First-principles data

DFT-r2SCAN run on rock salt rubidium fluoride finished: volume per atom = 22.4 Å³/atom; vs experiment: volume = 22.43 Å³/atom (diffraction)
r2SCAN shifted to the HSE06 gap + spin-orbit coupling run on HgZnTe2 (Pna21) finished: n(0) = 3.05, electronic part of the relative permittivity (εel) = 9.33, RI at 589 nm = 3.35, static electronic birefringence = 0.043, refractive-index anisotropy at 589 nm = 0.066, absorption threshold for vertical transitions at α = 1 μm⁻¹ = 0.83 eV
r2SCAN+rVV10 run on magnesium zinc telluride MgZnTe2 (No. 115) finished: modulus of the zinc nuclear quadrupole coupling e²Qq/h = 1.87 MHz, maximum zinc nuclear quadrupole resonance (NQR) frequency = 0.562 MHz, Vzz at the Te nucleus = -13.7 ×10²¹ V/m², Te quadrupolar asymmetry parameter ηQ = 0.88
DFT-r2SCAN run on CoNi2 (Immm) finished: mean phonon frequency ⟨ω⟩ for Co atoms = 209 cm^-1, mean phonon frequency ⟨ω⟩ for Ni atoms = 212 cm^-1
DFT-r2SCAN run on MnCo5 intermetallic (No. 123) finished: reflectance (λ = 450 nm) = 55 %, reflectance (λ = 550 nm) = 53 %, reflectance (λ = 633 nm) = 54 %, reflectance (λ = 650 nm) = 55 %
DFT-r2SCAN run on V6FeAl (Amm2) finished: ΔHf = -0.10 eV atom⁻¹
HSE06 + spin-orbit coupling run on rubidium tetrafluoroaluminate (No. 127), holes finished: Seebeck coefficient S at T = 300 K and doping concentration 1e+18 cm⁻³ = 782 uV/K, Seebeck coefficient S at T = 300 K and doping concentration 1e+19 cm⁻³ = 584 uV/K, Seebeck coefficient S at T = 300 K and doping concentration 1e+20 cm⁻³ = 387 uV/K, Seebeck coefficient S at T = 300 K and doping concentration 1e+21 cm⁻³ = 201 uV/K
r2SCAN+U run on strontium actinium manganese oxide Sr3AcMn2O8 (No. 38), calculated at 600 K finished: phonon frequency at which cumulative κ_lat reaches 50% of the total = 66 cm^-1, phonon frequency at which cumulative κ_lat reaches 90% of the total = 420 cm^-1
r2SCAN+rVV10 with HSE06 band edges run on wurtzite AlSb (P63mc), interstitial H, in the growth that favours it most finished: formation energy ΔEf with the Fermi level at the center of the bandgap = 1.55 eV
MACE-MPA-0 (machine-learned potential) run on cubic antiperovskite Ca3GeO (Pm-3m) finished: volume per atom = 21.9 Å³/atom; vs experiment: volume = 21.14 Å³/atom (diffraction)
r2SCAN shifted to the HSE06 gap run on Nb2Na2O5Cl2 (No. 139) finished: n(0) = 2.05, electronic part of the relative permittivity (εel) = 4.20, RI at 589 nm = 2.13, static electronic birefringence = 0.131, refractive-index anisotropy at 589 nm = 0.167, Abbe value = 17
DFT-r2SCAN run on MgGaO4B (No. 62) finished: max. phonon frequency = 1499 cm^-1, highest zone-center longitudinal optical phonon frequency = 1499 cm^-1, average phonon frequency = 506 cm^-1, Debye temp. (from avg. phonon frequency) = 971 K, width of the largest phonon bandgap = 169 cm^-1, E_ZPE = 94.1 meV atom⁻¹
DFT-r2SCAN run on half-Heusler BiCoZr, calculated at 300 K finished: median heat-carrier MFP = 60 nm, median heat-carrier speed = 2.4 km/s, median phonon lifetime (heat-carrying modes) = 23 ps
DFT-PBEsol run on GeSe2 (I-42d), Zn substituting for Ge, 1 in 10 (remark: doubtful: the moment doesn't fit the electron count, so bands are partly filled on this k-mesh) finished: M_tot per cell = 1.064 μB, largest single-site spin moment (m_max) = 0.093 μB
HSE06, of the electrons alone, at long wavelengths run on indium niobium oxide InNbO3 (No. 148) finished: birefringence Δn = 0.095, real part of the refractive index = 2.137
DFT-r2SCAN run on rhombohedral silver tantalate (No. 161) finished: Vzz at the Ag nucleus = 3.78 ×10²¹ V/m², Ag quadrupolar asymmetry parameter ηQ = 0.00, Vzz at the Ta nucleus = -0.161 ×10²¹ V/m², Ta quadrupolar asymmetry parameter ηQ = 0.00, modulus of the tantalum nuclear quadrupole coupling e²Qq/h = 12.3 MHz, maximum tantalum nuclear quadrupole resonance (NQR) frequency = 2.64 MHz